First-principles data

compound  space group  case  theory  remark  result  lab value
4H-Ag  P63/mmc  +2.4% uniaxial strain along [11-20], other dimensions held  HISS  -  D(E) averaged from about 0.2 eV below to about 0.2 eV above E_F 0.233 states/eV per atom; Fermi velocity averaged over the Fermi surface 15.32 10⁵ m/s; energy relative to the unstrained structure 3.807 meV per atom; tension-positive uniaxial stress 2.747 GPa  -
Tl2Sn2S5  C2/c  -  HSE06, with r2SCAN's spin-orbit correction  -  calculated band gap energy E_g of the photodiode material 2.11 eV  -
Co2 Ir1 Y5  I4/mcm  -  DFT (r2SCAN)  -  magnitude of the Co spin magnetic moment with spin-orbit coupling 1.15 μ_B  -
Na3 Ni1 O6 Pd2  C2/m  -  r2SCAN+U  -  ΔE_f -1.23 eV per atom  -
Ag1 Hf3 N1  Cmcm  -  DFT (r2SCAN)  -  avg. Bader charge (Hf) 1.30 e; avg. Bader charge (Ag) -1.84 e; avg. Bader charge (N) -2.05 e  -
a-Nb0.6La0.4O2.1/GaN interface  -  -  r2SCAN with hybrid band edges  a learned potential made the glass  VBO (hole barrier) 0.841 eV  -
Nd7 O4 Se8 V1  Pbam  -  r2SCAN shifted to the HSE06 gap  -  static index of refraction (electronic only) 2.39; ε_∞ 5.70; refractive index at 589 nm 2.49; double refraction at long wavelengths 0.152; birefringence value (Δn) at λ = 589 nm 0.187; absorption threshold for vertical transitions at α = 1 μm⁻¹ 3.31 eV  -
MgTa2O6  Pbcn  -  hybrid DFT (HSE06)  -  calculated smallest direct band-gap energy E_g,dir 5.89 eV; calculated fundamental gap including spin–orbit effects 5.78 eV  MgTa2O6 (P42/mnm): optical gap = 4.28 eV (at an unstated temperature, from the absorption edge in transmission, on a single crystal)